Computed values

r2SCAN+rVV10 gives Ga17Sb23Se60 glass (at.%) (remark: a learned potential made the glass) a high-frequency dielectric constant of 8.99 and an ε_s of 20.2.
r2SCAN meta-GGA gives aluminum tantalate (AlTaO4) (space group I41md) (at T = 600 K) a lattice thermal conductivity κ_L of an individual 100 nm crystallite along the a axis of 3.8 W/m-K, an intragrain lattice thermal conductivity along b for a grain size of 100 nm of 3.8 W/m-K and a c-axis lattice thermal conductivity of a single 100 nm grain of 3.9 W/m-K.
r2SCAN meta-GGA predicts that SrPtAs (space group P63/mmc) has a DOS(E_F) of 0.63 per eV per atom.
r2SCAN+rVV10 gives Hf3PbO8 (space group Immm) (remark: doubtful: the cell and its end members may not have kept one structure) a mixing energy relative to PbO2 and HfO2 in the P42/mnm structure of 20.73 meV atom⁻¹.
r2SCAN+rVV10 gives AlSb2S4Cl (space group C2/m) an Al 3p orbital occupancy per atom of 1.6, a Sb 5s orbital occupancy per atom of 1.9, a Sb 5s-band center vs. VBM (occupied states) of -8.05 eV, a Sb 5p orbital occupancy per atom of 2.4, a S 3p orbital occupancy per atom of 4.6 and a S 3p-band center vs. VBM (occupied states) of -2.72 eV.
r2SCAN+U gives a neutral vacant magnesium site in MgFe2(PO4)2 (space group P1) (under magnesium-rich conditions) a Δμ_tot of 0.0 μB.
HSE06 hybrid DFT predicts that YAuGe (space group P-62m) has a calculated E_g (with SOC) of 0.00 eV. Experimentally, YAuGe (P63mc) has a band gap of 0 eV (a metal, no gap).
r2SCAN+SOC predicts that Hg2ZnSe3 (space group Cc) (remark: The undoped crystal's own electrons and holes change the coefficient by 10 μV/K or more up to 10¹⁹ per cm³ at 300 K, up to 10²⁰ at 600 K and up to 10²⁰ at 900 K, and the second set's often at heavier doping and lower temperature too. Those values, of which some even have their sign reversed, hang on the gap, and on giving electrons and holes the same relaxation time. r2SCAN usually makes a gap too narrow. HSE06 gives these bands a gap of 0.47 eV) has an undoped electrical conductivity over relaxation time along the third principal axis at room temperature of 0.36 ×10¹⁸ per Ω m s, an undoped electrical conductivity over relaxation time along the third principal axis at 600 K of 1.0 ×10¹⁸ per Ω m s and an undoped electrical conductivity over relaxation time along the third principal axis at 900 K of 2.0 ×10¹⁸ per Ω m s.
r2SCAN shifted to the HSE06 gap predicts that GdCoH6 (space group R-3m) has a refractive index perpendicular to the c axis at 589 nm of 2.57 and a RI at 589 nm (along c) of 2.65.
r2SCAN+rVV10 gives ScPSe2S2 (space group P-1) (at T = 600 K) an upper cut-off frequency enclosing 50% of the integrated spectral thermal conductivity κ(ω) of 34 cm^-1 and an upper cut-off frequency enclosing 90% of the integrated spectral thermal conductivity κ(ω) of 113 cm^-1.
r2SCAN+U predicts that a configurationally random alloy of CaVCrO4 (space group P21/c) has a mean atomic volume of 10.4 Å³ per atom.
r2SCAN+SOC predicts that hole carriers in defect chalcopyrite zinc indium telluride has a Seebeck coefficient at 900 K and a carrier concentration of 1e+18 cm⁻³ of 625 μV K⁻¹, a Seebeck coefficient at 900 K and a carrier concentration of 1e+19 cm⁻³ of 432 μV K⁻¹, a Seebeck coefficient at 900 K and a carrier concentration of 1e+20 cm⁻³ of 243 μV K⁻¹ and a Seebeck coefficient at 900 K and a carrier concentration of 1e+21 cm⁻³ of 96 μV K⁻¹.
r2SCAN meta-GGA predicts that Ga6BP6Sb (space group R3m) has a near-Fermi-level density of states (DOS, window half-width ≈ 0.4 eV) of 0.075 states/eV per atom.
r2SCAN meta-GGA predicts that Mn2Ni3Cu3 (space group R32) has a magnetic moment per atom of 1.11 Bohr magnetons per atom.
rev-vdW-DF2 gives 2H-molybdenum ditelluride a magnetic moment per atom of 0.00 Bohr magnetons per atom.
r2SCAN meta-GGA gives Cu3AsS (space group P21/m) a color coordinate L* of 73, an a* (CIELAB colour) of 14, a CIELAB b* (+ yellow, − blue) of 49 and a metric chroma C*_ab of 51.
r2SCAN meta-GGA predicts that Ca2Au9Zn2Sn (space group C222) has a formation energy per atom of -0.43 eV atom⁻¹.
r2SCAN+rVV10 predicts that CaGaSb (space group Pnma) has a formation energy per atom of -0.67 eV atom⁻¹.
G0W0 from r2SCAN (with r2SCAN's spin-orbit coupling added) gives Mg2GeO4 (space group Fd-3m) a calculated E_g^dir (G0W0+SOC) of 6.56 eV and a calculated offset of the smallest direct gap above the band gap in G0W0 with SOC of 0.00 eV.
r2SCAN meta-GGA predicts that CuNbO3F (space group P-1) (at 600 K) has a phononic part of the thermal conductivity of 3.8 W/m-K, an isotopically pure lattice thermal conductivity of 3.8 W/m-K, a lattice thermal conductivity at a crystallite size of 100 nm of 3.2 W/m-K, a lattice thermal diffusivity (D_lat) of 1.2 mm²/s, an isochoric heat capacity per unit volume of 3.07 MJ/(m³ K) and a heat-capacity-weighted anharmonic phonon linewidth as a percentage of frequency of 4.5.
r2SCAN meta-GGA predicts that Y3ScS6 (space group Pnnm) has a ΔE_hull of 13 meV atom⁻¹, a cohesive energy per atom of 5.76 eV atom⁻¹ and a density of 3.98 g/cm^3.
PET-OMAD-S (machine-learned potential) predicts that TiAuAl (space group F-43m) has a Hill-averaged shear modulus G_H of 64.84 GPa, a Hill Young's modulus E_H of 167.4 GPa, an elastic stiffness coefficient c11 of 198.4 GPa, an elastic stiffness coefficient c12 of 101.2 GPa, an elastic stiffness coefficient c44 of 78.64 GPa and a ν (Hill average) of 0.291.
G0W0 with spin-orbit coupling gives PbSi3O8 (space group P3221) a calculated electronic band gap of 5.04 eV.
PET-MAD-S 1.6 (machine-learned potential) gives BaCu2Sb2 (space group P4/nmm) a formation energy per atom of -0.55 eV atom⁻¹.